Simulation summary

| formula | symmetry | system | functional | remark | theoretical band gap [eV] | expt. |
|---|---|---|---|---|---|---|
| cesium metazirconate | No. 63 | - | HSE06 | - | 5.40 | - |
| marcasite-type osmium diphosphide | - | - | PBE0 | - | 2.12 | optical gap 1.2 eV (ceramic, 298 K, approximate, sintered sample, diffuse reflectance) |
| wurtzite AlN | P63mc | +2% biaxial strain in the (0001) plane, other dimensions held | HSE06 | - | 5.01 | unstrained AlN (2H, P63mc): band gap 6.05 eV (direct) |
| half-Heusler TiNiGe | F-43m | - | GW (G₀W₀@PBE) | - | 0.97 | - |
| 2H-copper aluminum dioxide | No. 194 | - | HSE06 | - | 3.50 | - |
| CdCN2 | R-3m | - | HSE06 | - | 3.63 | - |
| Lu3TaO7 | No. 20 | - | GW (G₀W₀@r2SCAN) | - | 5.62 | - |
| B6N3AsP2 | Cm | - | LAK | doubtful: so small a gap may close between the k-points | 0.04 | - |
| elemental selenium | No. 12 | - | HSEsol | - | 0.00 | Se (P3121): band gap 1.8 eV (0 K) |
| TiSnS3Se | P3m1 | - | rVV10 | doubtful: the gap is so narrow that the bands may be crossed or inverted | 0.11 | - |
| O1-nickel(IV) oxide | No. 164 | - | r2SCAN+rVV10 | - | 1.26 | - |
| MgRu2 | Fd-3m | - | PBEsol | - | 0.00 | - |
| CsNa3Se2 | R-3m | - | HSE06 | - | 2.61 | - |
| CaGeP2S6 | No. 4 | start: r²SCAN | GW (G₀W₀@r2SCAN) | - | 3.41 | - |
| TaInS2 | No. 187 | - | HSEsol | - | 0.00 | - |
| AlB2-type ZrB2 | P6/mmm | - | WC | - | 0.00 | - |
| MnCoFe6 | No. 25 | at a pressure of 12 GPa | PBE | - | 0.00 | - |
| wurtzite magnesium telluride | - | - | HSE06@PBE | - | 3.28 | band gap 3.49 eV (β, wurtzite, direct) |
| Tl2ZnBr4 | No. 11 | - | HSE06 | - | 4.15 | - |
| Heusler VNi2Sn | No. 225 | - | PBE | not the ground state | 0.00 | - |
| ScInO3 | No. 148 | (0001) biaxial strain, ε = +1% | HSE06 | - | 4.46 | - |
| potassium orthomolybdate | No. 12 | - | DD-r2SCANH with spin-orbit coupling | - | 8.14 | - |
| magnesium selenite | No. 62 | - | r2SCAN+rVV10 | - | 4.62 | - |
| monogermane | No. 217 | - | r2SCAN+D4 | - | 6.89 | - |
| tetragonal silver gallium disulfide | - | - | HSE06 | - | 2.23 | band gap 2.75 eV (chalcopyrite) |
| Tl2NiVCl6 | No. 225 | - | r2SCAN+rVV10 | - | 0.00 | - |
| KScO2 | I-42d | - | r²SCAN | - | 4.39 | - |
| strontium zincate | No. 152 | - | r²SCAN | - | 2.74 | SrZnO2 (Pnma): band gap 3.95 eV (nanostructure, optical absorption edge) |
| dipotassium hexafluorotitanate | No. 164 | - | r2SCAN+rVV10 | - | 5.47 | - |
| YAlN2 | No. 156 | - | HSE06@PBE | - | 2.89 | - |
| MgPd3O4 | No. 218 | - | r²SCAN | - | 0.00 | - |
| NbBrCl3 | No. 12 | - | HSE06 | - | 2.03 | - |